First-principles data

Compound	Space group	Method	Result	expt.
Zr6CN2	P-31m	r2SCAN	energy above hull 41 meV/atom; cohesive energy 6.84 eV/atom; states at Fermi level 0.50 per eV per atom; unenhanced Sommerfeld coefficient 10.71 mJ/(mol K²); density 6.50 g/cm³	-
La2Re3B7	Pcca	r2SCAN	energy above hull 0.0 meV/atom; cohesive energy 6.68 eV/atom; states at Fermi level 0.24 per eV per atom; unenhanced Sommerfeld coefficient 6.7 mJ/(mol K²); density 9.97 g/cm³; formation energy with spin-orbit coupling -0.510 eV/atom	-
lutetium cobalt iodide LuCoI	P-3m1	r2SCAN+rVV10	energy above hull 0.0 meV/atom; cohesive energy 4.50 eV/atom; states at Fermi level 0.16 per eV per atom; unenhanced Sommerfeld coefficient 1.11 mJ/(mol K²); density 7.92 g/cm³; formation energy with spin-orbit coupling -0.814 eV/atom	-
tetragonal CePdAl3	-	r2SCAN	energy above hull 0.0 meV/atom; cohesive energy 4.48 eV/atom; states at Fermi level 0.72 per eV per atom; unenhanced Sommerfeld coefficient 8.45 mJ/(mol K²); density 5.46 g/cm³	-
copper chromium selenide Cu4CrSe4	I-42m	r2SCAN	energy above hull 89 meV/atom; cohesive energy 3.53 eV/atom; states at Fermi level 0.32 per eV per atom; unenhanced Sommerfeld coefficient 6.75 mJ/(mol K²); density 5.91 g/cm³	-
MgTi6Pd12 intermetallic	R-3	r2SCAN	energy above hull 83 meV/atom; cohesive energy 4.72 eV/atom; states at Fermi level 0.71 per eV per atom; unenhanced Sommerfeld coefficient 31.5 mJ/(mol K²); density 9.09 g/cm³	-
BaPd2As2	I4/mmm	r2SCAN	energy above hull 0.0 meV/atom; cohesive energy 4.05 eV/atom; states at Fermi level 0.40 per eV per atom; unenhanced Sommerfeld coefficient 4.65 mJ/(mol K²); density 7.82 g/cm³	BaPd2As2 (P4/mmm): Sommerfeld coefficient = 4.79 mJ/(mol K²) (from 0.45 to 5 K, from the heat capacity, on a single crystal)
La2CuGeN	P2_1/m	r2SCAN	energy above hull 78 meV/atom; cohesive energy 5.07 eV/atom; states at Fermi level 0.34 per eV per atom; unenhanced Sommerfeld coefficient 4.05 mJ/(mol K²); density 6.66 g/cm³	-